rhombohedral Al₁₁NaO₁₇ in R3m | DFT (r2SCAN) | energy above the convex hull: 17 meV atom⁻¹ | atomisation energy per atom: 6.29 eV atom⁻¹ | density ρ: 3.21 g/cm³ [measured: Al11NaO17 (β-Al2O3, hexagonal, P63/mmc): density = 3.31 g/cm³ (293 K)]
triclinic BaMoB₂O₆ in P1̄ | r2SCAN+U | energy above the convex hull: 29 meV atom⁻¹ | density ρ: 4.58 g/cm³
tetragonal CaAs₂F₁₂ in P4̄m2 | r2SCAN+rVV10 | energy above the convex hull: 42 meV atom⁻¹ | atomisation energy per atom: 3.96 eV atom⁻¹ | density ρ: 3.33 g/cm³
triclinic ZnGeF₄ in P1̄ | r2SCAN+rVV10 | energy above the convex hull: 76 meV atom⁻¹ | atomisation energy per atom: 3.92 eV atom⁻¹ | density ρ: 4.53 g/cm³
rhombohedral Ca₂AsAt in R3̄m | r2SCAN+rVV10 | energy above the convex hull: 0.0 meV atom⁻¹ | density ρ: 4.80 g/cm³ | heat of formation with spin-orbit effects included: -1.487 eV atom⁻¹
rhombohedral Fe₂LiKCs₄F₁₂ in R3̄m | r2SCAN+U | energy above the convex hull: 0.0 meV atom⁻¹ | density ρ: 4.25 g/cm³
monoclinic YbThP₂O₈ in C2 | DFT (r2SCAN) | energy above the convex hull: 45 meV atom⁻¹ | atomisation energy per atom: 6.25 eV atom⁻¹ | density ρ: 6.32 g/cm³ | heat of formation with spin-orbit effects included: -3.125 eV atom⁻¹
monoclinic WTi₂O₆ in C2/m | r2SCAN+U (remark: One compound that might be among its lowest competing phases, W8O21 (from the Materials Project, space group Pbam, with 116 atoms in its primitive cell), went uncalculated, so the energy above the hull may be too low) | energy above the convex hull: 56 meV atom⁻¹